crystal; space group; case; experiment; functional; remark; calculated band gap [eV]
C8H22N2O20; P-1; at 4.5 GPa; C8H22N2O20 (P-1) at ambient pressure: optical gap 4.01 eV; HLE17; -; 3.65
La2Ni3PtSb4; P-4m2; -; -; HSE06; -; 0.00
CaMg2NSb; P4/mmm; -; -; MN15; -; 2.28
LiBaB9O15; R-3c; geometry: r2SCAN; -; PBEsol-1/2; -; 9.02
La3Ni7Cu2; R-3m; -; -; r2SCAN; -; 0.00
Ge15Si3Se28S8; C2; -; -; HSEsol; -; 2.66
Li2SrCoO4; I-42m; -; -; HSE06; -; 2.90
(010)-oriented CrIrNi surface; P21/m; d_slab = 4.2 Å; -; HSE06; -; 0.00
(11-20)-oriented K2CuCoH6 surface; P-3m1; d_slab = 5.6 Å; -; PBEsol; -; 1.40
MgGe2SnSe4; Cmmm; -; -; evGW0@r2SCAN; doubtful: the gap is so narrow that the bands may be crossed or inverted; 0.12
Nb4Au; Fmmm; -; -; BEEF-vdW; -; 0.00
LaSb; P4/mmm; -; LaSb (NaCl type, Fm-3m): band gap 0 eV (a metal, no gap); HSE06; -; 0.00
NiRu3Co2; Amm2; (100) plane strained biaxially by +4.5%; -; PBEsol; -; 0.00
RbBiGeS4; P21/c; -; RbBiGeS4 (monoclinic): band gap 2.23 eV; B3LYP; it relaxed far from the starting structure; 3.61
Ru2Pt3Ag; P4/mmm; constrained to the Ru2Ni3Ag lattice; -; MS2; -; 0.00
Rb3Li2YF9; P-3m1; -; -; HSE06; -; 0.00